Computed values

1. Ag3Cu2Al3 (R3m): PET-MAD-S 1.6 (machine-learned potential) shear modulus (Hill average) 40.61 GPa, Young's modulus (Hill average) 107.1 GPa, elastic constant C11 156.0 GPa, elastic constant C12 71.69 GPa, elastic constant C13 65.77 GPa, elastic constant C33 165.1 GPa
2. orthorhombic CuPdCo (No. 44): MACE-MPA-0 (machine-learned potential) shear modulus (Hill average) 62.14 GPa, Young's modulus (Hill average) 164.2 GPa, Poisson's ratio (Hill average) 0.321, longitudinal speed of sound in a polycrystal 4.921 km/s, transverse speed of sound in a polycrystal 2.525 km/s, elastic Debye temperature 358.1 K
3. ZnGa2O4 (Imma): GFN1-xTB (tight binding) shear modulus (Hill average) 38.14 GPa, Young's modulus (Hill average) 101.7 GPa, Poisson's ratio (Hill average) 0.333, longitudinal speed of sound in a polycrystal 5.195 km/s, transverse speed of sound in a polycrystal 2.601 km/s, elastic Debye temperature 387.0 K; vs observed: ZnGa2O4 (Fd-3m): Young's modulus 227 GPa (polycrystal)
4. trigonal Pb3H4Br2 (No. 164): DFT (PBEsol) shear modulus (Hill average) 7.37 GPa, Young's modulus (Hill average) 18.67 GPa, elastic constant C11 40.25 GPa, elastic constant C12 12.96 GPa, elastic constant C13 4.88 GPa, elastic constant C33 13.75 GPa
5. tetragonal ZrLiRb2OF5 (No. 107): DFT (PBEsol) shear modulus (Hill average) 17.35 GPa, Young's modulus (Hill average) 45.18 GPa, elastic constant C11 78.73 GPa, elastic constant C12 17.58 GPa, elastic constant C13 28.36 GPa
6. tetragonal ordered Cd0.5Hg0.5Se (No. 115), 2/2 superlattice: DFT (r2SCAN) shear modulus (Hill average) 14.23 GPa, Young's modulus (Hill average) 39.06 GPa, Poisson's ratio (Hill average) 0.373, longitudinal speed of sound in a polycrystal 3.240 km/s, transverse speed of sound in a polycrystal 1.460 km/s, elastic Debye temperature 159.0 K
7. In4B4P2Sb5As (Fmm2): PET-OMAD-S (machine-learned potential) shear modulus (Hill average) 30.85 GPa, Young's modulus (Hill average) 81.04 GPa, highest zone-centre vibration of the computed cell 540.2 cm⁻¹, energy of mixing from In2B2PSb3 and In2B2PAs3 in the P-4m2 structure -0.357 meV/atom, Poisson's ratio (Hill average) 0.313, Vickers hardness (empirical estimate) 4.659 GPa
8. tetragonal Ga7P5As2 (No. 119): MACE-MPA-0+D3(BJ) (machine-learned potential) shear modulus (Hill average) 41.01 GPa, Young's modulus (Hill average) 105.6 GPa, elastic constant C11 144.4 GPa, elastic constant C12 38.85 GPa, elastic constant C13 64.21 GPa, elastic constant C33 121.8 GPa
9. tetragonal CuPd7 (No. 139), at the lattice parameters of Ag7Cu: SevenNet-l3i5 (machine-learned potential) shear modulus (Hill average) 20.95 GPa, Young's modulus (Hill average) 56.35 GPa, elastic constant C11 74.00 GPa, elastic constant C12 53.71 GPa, elastic constant C13 53.40 GPa, elastic constant C33 76.33 GPa
10. trigonal Al2GaSc3N6 (No. 156): DFT (PBEsol) shear modulus (Hill average) 64.65 GPa, Young's modulus (Hill average) 171.5 GPa, elastic constant C11 266.6 GPa, elastic constant C12 119.6 GPa, elastic constant C13 126.0 GPa
11. tetragonal Au2Y3Ge (No. 123): PET-MAD-S 1.6 (machine-learned potential) shear modulus (Hill average) 20.00 GPa, Young's modulus (Hill average) 55.14 GPa, elastic constant C11 91.09 GPa, elastic constant C12 72.64 GPa, elastic constant C13 60.30 GPa, elastic constant C33 113.7 GPa
12. orthorhombic Zn2PbO3 (No. 71), at the lattice parameters of BaZn2O3: DFT (LDA) shear modulus (Hill average) 49.44 GPa, Young's modulus (Hill average) 130.9 GPa, Poisson's ratio (Hill average) 0.324, longitudinal speed of sound in a polycrystal 4.754 km/s, transverse speed of sound in a polycrystal 2.424 km/s
13. orthorhombic Zn2CaO3 (No. 71): DFT (PBEsol) shear modulus (Hill average) 52.87 GPa, Young's modulus (Hill average) 140.4 GPa, Poisson's ratio (Hill average) 0.328, longitudinal speed of sound in a polycrystal 6.239 km/s, transverse speed of sound in a polycrystal 3.155 km/s
14. Sc3As2Bi (P63/mmc): MACE-MPA-0 (machine-learned potential) shear modulus (Hill average) 45.70 GPa, Young's modulus (Hill average) 114.2 GPa, elastic constant C11 123.7 GPa, elastic constant C12 45.43 GPa, elastic constant C13 55.44 GPa, elastic constant C33 125.4 GPa
15. Fe3Co2 (I4/mmm): MACE-MPA-0 (machine-learned potential) shear modulus (Hill average) 106.0 GPa, Young's modulus (Hill average) 272.8 GPa, elastic constant C11 312.6 GPa, elastic constant C12 161.4 GPa, elastic constant C13 169.8 GPa, elastic constant C33 290.1 GPa
16. tetragonal Au2Pt7Cu5W2 (No. 121): PET-OMat-S (machine-learned potential) shear modulus (Hill average) 51.20 GPa, Young's modulus (Hill average) 141.6 GPa, elastic constant C11 296.8 GPa, elastic constant C12 149.8 GPa, elastic constant C13 167.9 GPa, elastic constant C33 244.9 GPa
17. Rb2BaCd2Se2S2 (Cm): PET-MAD-S 1.6 (machine-learned potential) shear modulus (Hill average) 9.94 GPa, Young's modulus (Hill average) 25.18 GPa, highest zone-centre vibration of the computed cell 274.3 cm⁻¹, energy of mixing from Rb2BaCd2Se4 and Rb2BaCd2S4 in the C2/m structure 2.073 meV/atom, Poisson's ratio (Hill average) 0.266, longitudinal speed of sound in a polycrystal 2.707 km/s
18. tetragonal Fe4MnV5 (No. 123): SevenNet-l3i5 (machine-learned potential) shear modulus (Hill average) 20.43 GPa, Young's modulus (Hill average) 59.23 GPa, elastic constant C11 261.7 GPa, elastic constant C12 178.8 GPa, elastic constant C13 169.6 GPa, elastic constant C33 217.1 GPa
19. MgHgCd6S4Se4 (Pm): PET-MAD-S 1.6 (machine-learned potential) shear modulus (Hill average) 15.01 GPa, Young's modulus (Hill average) 41.16 GPa, highest zone-centre vibration of the computed cell 349.8 cm⁻¹, energy of mixing from HgCd3S2Se2 and MgCd3S2Se2 in the R3m structure 1.104 meV/atom, Poisson's ratio (Hill average) 0.371, longitudinal speed of sound in a polycrystal 3.755 km/s
20. orthorhombic In3Ag13 (No. 38): MACE-MPA-0 (machine-learned potential) shear modulus (Hill average) 19.93 GPa, Young's modulus (Hill average) 54.77 GPa, Poisson's ratio (Hill average) 0.374, longitudinal speed of sound in a polycrystal 3.203 km/s, transverse speed of sound in a polycrystal 1.438 km/s, elastic Debye temperature 181.6 K
21. LuNi3Si2 (P6/mmm): MACE-MPA-0 (machine-learned potential) shear modulus (Hill average) 90.06 GPa, Young's modulus (Hill average) 227.7 GPa, elastic constant C11 261.7 GPa, elastic constant C12 96.55 GPa, elastic constant C13 102.2 GPa, elastic constant C33 330.1 GPa
22. monoclinic Ga5InTe3Se3 (No. 8): PET-OMAD-S+D3(BJ) (machine-learned potential) shear modulus (Hill average) 17.87 GPa, Young's modulus (Hill average) 44.92 GPa, Poisson's ratio (Hill average) 0.257
23. Ti4RuCu3 (P4mm): MACE-MPA-0 (machine-learned potential) shear modulus (Hill average) 51.11 GPa, Young's modulus (Hill average) 137.1 GPa, elastic constant C11 249.6 GPa, elastic constant C12 65.18 GPa, elastic constant C13 122.4 GPa, elastic constant C33 174.9 GPa
24. tetragonal InCu3Se4 (No. 121): SevenNet-0 (machine-learned potential) shear modulus (Hill average) 12.63 GPa, Young's modulus (Hill average) 35.35 GPa, elastic constant C11 67.85 GPa, elastic constant C12 54.84 GPa, elastic constant C13 53.92 GPa, elastic constant C33 67.21 GPa
25. monoclinic PdMoS4 (No. 14): SevenNet-0 (machine-learned potential) shear modulus (Hill average) 18.34 GPa, Young's modulus (Hill average) 51.54 GPa, Poisson's ratio (Hill average) 0.405, longitudinal speed of sound in a polycrystal 4.650 km/s, transverse speed of sound in a polycrystal 1.855 km/s, elastic Debye temperature 242.5 K
26. cubic Rh2Nb (No. 227): PET-OMat-S (machine-learned potential) shear modulus (Hill average) 111.4 GPa, Young's modulus (Hill average) 287.2 GPa, elastic constant C11 348.4 GPa, elastic constant C12 165.1 GPa, elastic constant C44 127.0 GPa, Poisson's ratio (Hill average) 0.288
27. V2PdAuS4 (P312): PET-MAD-S 1.6 (machine-learned potential) shear modulus (Hill average) 51.80 GPa, Young's modulus (Hill average) 135.2 GPa, highest zone-centre vibration of the computed cell 495.8 cm⁻¹, energy relative to the P-3m1 order -2.890 meV/atom, Poisson's ratio (Hill average) 0.305, longitudinal speed of sound in a polycrystal 5.231 km/s
28. cubic Y3CdN (No. 221): PET-MAD-S 1.6 (machine-learned potential) shear modulus (Hill average) 59.46 GPa, Young's modulus (Hill average) 146.7 GPa, elastic constant C11 163.4 GPa, elastic constant C12 55.96 GPa, elastic constant C44 63.65 GPa, Poisson's ratio (Hill average) 0.234
29. PbSi5 (Fmm2): MACE-MPA-0 (machine-learned potential) shear modulus (Hill average) 15.33 GPa, Young's modulus (Hill average) 42.03 GPa, Poisson's ratio (Hill average) 0.371, longitudinal speed of sound in a polycrystal 4.401 km/s, transverse speed of sound in a polycrystal 1.996 km/s, elastic Debye temperature 229.1 K
30. Li5TlO4 (P2/m): DFT (PBEsol) shear modulus (Hill average) 44.82 GPa, Young's modulus (Hill average) 115.3 GPa, Poisson's ratio (Hill average) 0.287, longitudinal speed of sound in a polycrystal 5.374 km/s, transverse speed of sound in a polycrystal 2.939 km/s
31. L12 Ir3Zr (No. 221), under 2 GPa: PET-OMAD-S (machine-learned potential) shear modulus (Hill average) 154.1 GPa, Young's modulus (Hill average) 389.1 GPa, elastic constant C11 417.3 GPa, elastic constant C12 200.9 GPa, elastic constant C44 195.3 GPa, Poisson's ratio (Hill average) 0.263
32. monoclinic InYK2O4 (No. 10): SevenNet-0 (machine-learned potential) shear modulus (Hill average) 42.20 GPa, Young's modulus (Hill average) 108.2 GPa, Poisson's ratio (Hill average) 0.282, longitudinal speed of sound in a polycrystal 5.546 km/s, transverse speed of sound in a polycrystal 3.054 km/s, elastic Debye temperature 403.3 K